Formula, Space group, Case, Method, Remark, Result, expt.
CrTiHfN₃, Imm2, "(010)-oriented surface, film 8.6 angstroms in thickness", r2SCAN+rVV10, -, magnetization M 0.40 μB per atom, -
SrLaGaO₄ (strontium lanthanum gallate), I4mm, "+1.5% biaxial strain parallel to (110), zero out-of-plane strain", PBEsol, doubtful, orientationally averaged effective hole mass (harmonic average) 2.483 m_0, -
Ruddlesden–Popper Sr₃V₂O₇, I4/mmm, -, r²SCAN, -, compression modulus 159 GPa, -
Tl₂HgSnS₄, I4̄2m, -, HSE06, -, theoretical band gap 1.50 eV, -
GaV₂O₄, I4₁md, -, a study of an altermagnet's splitting in HSE06 (with r2SCAN+U's k-mesh correction), -, HSE06 mean altermagnetic band splitting 0.084 eV, -
double perovskite lanthanum nickel manganite, P2₁/c, -, r2SCAN+U, -, maximum local moment m_max 2.99 μ_B; unsigned degree of spin polarisation at E_F 100 %; FM stabilisation energy against the most favourable competing order 18 meV per magnetic atom, "La2NiMnO6 (double perovskite): ordered moment = 3 μB (ceramic, for Mn, neutron diffraction)"
ThReOsP2, I-4m2, -, r²SCAN, -, crystallographic density D_x 13.04 g/cm^3; E_compound − E_competing phases 126 meV/atom; cohesion energy 6.46 eV per atom; electronic density of states at the Fermi level N(E_F) 0.31 per eV per atom, -
NaAgS₂, Cmc2₁, -, "a learned potential, on a structure that the potential relaxed and DFT didn't", -, "V_MLIP (MLIP-relaxed geometry, not DFT-relaxed) 20.94 A^3/atom; ΔE_f with both energy and relaxation from an ML potential instead of DFT -0.490 eV per atom; ML-potential decomposition energy (negative if stable, structure relaxed by the potential and not by DFT) 81 meV/atom", -
cubic perovskite lithium barium fluoride, -, external pressure of 2 GPa, PBEsol, -, theoretical minimum direct band gap 6.641 eV, LiBaF3 (Pm-3m) at ambient pressure: band gap = 9.8 eV
Al₂SeS₂, C2/m, -, HSE06, -, theoretical band gap 2.04 eV, -
NbOsSi, Ima2, -, PBE, -, crystallographic density D_x 11.49 g/cm^3; E_compound − E_competing phases 18 meV/atom; cohesion energy 7.21 eV per atom; electronic density of states at the Fermi level N(E_F) 0.55 per eV per atom, -
rock-salt calcium sulfide, Fm3̄m, -, PBE, without LO-TO splitting, highest optical phonon frequency at Γ 217 cm⁻¹, "highest zone-centre phonon = 229 cm⁻¹ (single crystal, infrared reflection)"
Pd₂AgH₂, I4/mmm, -, r²SCAN, -, "r2SCAN logarithmically averaged phonon energy ħω_log 24.8 meV; λ_L (clean limit, r2SCAN) 54 nm; ξ_clean (r²SCAN) 12 nm; relative spread of the superconducting gap Δ_k across the Fermi surface in r2SCAN 64 %; r2SCAN-calculated λ × mean-squared phonon energy 1800 meV²", -
antiperovskite Ca₃NSb, -, -, PBEsol, -, theoretical minimum direct band gap 0.314 eV, -
SbBO₃, P2₁/c, -, r²SCAN, -, cell volume per atom 13.8 A^3/atom, -
SrBeF₄ (strontium fluoroberyllate), Fddd, -, r2SCAN+rVV10, -, crystallographic density D_x 3.62 g/cm^3; cohesion energy 5.49 eV per atom, -
Cs₂TaNbTe₆, Fm3̄m, -, r²SCAN, -, crystallographic density D_x 6.32 g/cm^3; cohesion energy 3.48 eV per atom; electronic density of states at the Fermi level N(E_F) 0.47 per eV per atom, -
AuScSSe, P3m1, "two-dimensional structure, number of layers: 3", PET-MAD-S 1.6+D3(BJ) (machine-learned potential), -, energy of cleavage 0.43 J/m², -
CrVO4, C2/m, -, r2SCAN+U, -, crystallographic density D_x 4.60 g/cm^3, -
ZnNiTe, F4̄3m, -, r2SCAN+rVV10, -, compression modulus 105 GPa, -
NaTl-type NaIn, -, ε_biax = -1.2% in the (001) plane, MACE-MPA-0 (machine-learned potential), -, lowest zone-center optical phonon frequency (negative if imaginary) 90.91 cm⁻¹, -
Pd₆Ge₂P, P3, -, r²SCAN, -, magnetization M 0.00 μB per atom, -
In₂Se₂S, Cc, -, PBEsol, -, formation energy -0.50 eV per atom, -
YGaN₂, P4̄m2, "V_Ga⁰, 32-atom simulation cell", PBEsol, -, average displacement of first-nearest-neighbor atoms away from the defect site 0.609 angstrom; greatest distance moved by any host atom 0.617 angstrom, -
ordered AlSe₀.₅S₀.₅, P6₃mc, "two-dimensional structure, number of layers: 3", r2SCAN+rVV10, doubtful, electron band mass 0.51 m_0, -
SrMg₂Sb₂, P3̄m1, -, PET-OMAD-S (machine-learned potential), without LO-TO splitting, highest optical phonon frequency at Γ 233 cm⁻¹, -
La(CN)₃, Fm3̄m, -, r2SCAN+rVV10, -, cell volume per atom 37.4 A^3/atom, -
AlB2-type BaGa₂, P6/mmm, -, r2SCAN+rVV10, -, degree of current spin polarization (negative when minority-spin dominated) 0.0 %; r.m.s. velocity on the Fermi surface 3.81 10⁵ m/s; lowest Drude plasma frequency in any crystal direction 1.78 eV; ρ × λ 25.4 10⁻¹⁶ Ω m²; minimum ρλ over the transport axes 19.6 10⁻¹⁶ Ω m²; ρλ figure of merit along the least favorable axis 62.3 10⁻¹⁶ Ω m², -
Li₃Ni₂RhO₆, C2/m, -, r²SCAN, -, formation energy -1.51 eV per atom, -
MgPtSn, P6̄2m, -, r²SCAN, -, cell volume per atom 19.1 A^3/atom, -
δ-titanium hydride, -, ε_biax = -1.5% in the (001) plane, LDA, -, ab-plane ρ × λ 12.39 10⁻¹⁶ Ω m²; product of resistivity and electron mean free path along the c direction 13.59 10⁻¹⁶ Ω m²; ΔE vs. the undeformed cell -1.188 meV/atom; avg. in-plane stress (+ = tension) 0.917 GPa, -
ordered AlAs₀.₅Sb₀.₅, P4̄m2, -, PBEsol, -, formation energy -0.25 eV per atom, -